DFT results

lithium manganese orthosilicate [Pc, No. 7] was studied in r2SCAN+U, where its distance to the next valence band of its spin equals 0.00 eV.

EuHfSi2O7 [C2, No. 5] was studied in r²SCAN, where its shear modulus equals 65.9 GPa, its Young's modulus equals 172 GPa, its Poisson ratio equals 0.30, its density equals 5.90 g/cm³, its hydrostatic bulk modulus equals 140 GPa and its universal anisotropy index equals 1.4.

Mo3Ir3Pd [P63/m] was studied in r2SCAN+rVV10, where its formation energy equals -0.16 eV/atom.

Li5CrBr8 [Cmmm] was studied in r2SCAN+U, where its net magnetic moment equals 0.21 μB/atom.

Within PBEsol, HfCo4Al3 [P4/mmm, No. 123] is found to have a density of states within about 0.4 eV of the Fermi level of 0.587 states/eV per atom, a spin polarisation near the Fermi level of 12.05 % and a largest spin moment on one atom of 0.208 μB.

Within r2SCAN + SOC, CaIn2P2 [P63/mmc, No. 194] (remark: The undoped crystal's own electrons and holes change the coefficient by 10 μV/K or more up to 10¹⁸ per cm³ at 900 K, and the second set's often at heavier doping and lower temperature too. Those values hang on the gap, and on giving electrons and holes the same relaxation time. r2SCAN usually makes a gap too narrow) is found to have a undoped Seebeck coefficient (a, 600 K) of -343 μV/K, a undoped Seebeck coefficient (a, 900 K) of -263 μV/K, a undoped Seebeck coefficient (c, 600 K) of 347 μV/K and a undoped Seebeck coefficient (c, 900 K) of 271 μV/K.

Within r²SCAN, Ni2Nb9S6 [P-62m] is found to have a mean Bader charge (Ni) of -1.43 e, a mean Bader charge (Nb) of 1.07 e and a mean Bader charge (S) of -1.13 e.

Within r²SCAN, Sr2AgGe3 [Fmmm] is found to have a mean interband ε2 from 800 to 2500 nm of 15.

SrHfGe2O7 [C2, No. 5] (evaluated at temperature T = 600 K) was studied in r²SCAN, where its lattice thermal conductivity (a) equals 1.9 W/(m K), its lattice thermal conductivity (b) equals 1.3 W/(m K) and its lattice thermal conductivity (c) equals 2.0 W/(m K).

Ba4Pd3O9 [P1, No. 1] was studied in HSE06, where its calculated least direct gap equals 3.12 eV and its calculated band gap with spin-orbit coupling equals 2.99 eV.

Within r2SCAN + SOC, electrons in Ba4AsPO [Cmcm, No. 63] (remark: The undoped crystal's own electrons and holes change the coefficient by 10 μV/K or more up to 10¹⁸ per cm³ at 900 K, and the second set's often at heavier doping and lower temperature too. Those values hang on the gap, and on giving electrons and holes the same relaxation time. r2SCAN usually makes a gap too narrow. HSE06 gives these bands a gap of 1.19 eV) is found to have a highest power factor over relaxation time (with a coefficient of at least 100 microvolt per K, 900 K) of 12 ×10¹⁰ W/(m K² s).

Ba2SrAu [Cmcm] was studied in r²SCAN, where its net spin moment (with spin-orbit coupling) equals 0.31 μB per formula unit.

Y2AlInO6 [Cm] (-2% biaxial strain in the (100) plane) was studied in PET-MAD-S 1.6 (machine-learned potential), where its energy relative to the unstrained cell equals 9.032 meV/atom and its mean in-plane stress, positive in tension equals -5.726 GPa.

La2Pd2Sb [P4/mbm, No. 127] was studied in r²SCAN, where its interband ε2 (0.5 eV) equals 41, its interband ε2 (0.75 eV) equals 25, its interband ε2 (1 eV) equals 22, its interband ε2 (1.25 eV) equals 28, its interband ε2 (1.5 eV) equals 24 and its interband ε2 (2 eV) equals 16.

Within HSE06, wolframite-type magnesium molybdate is found to have a calculated band gap of 3.95 eV. In the lab, MgMoO4 (C2/m) shows a band gap of 4.97 eV (single crystal, optical absorption edge).

Sr4Bi2O [I4/mmm, No. 139] was studied in PBEsol, where its formation energy equals -1.54 eV/atom.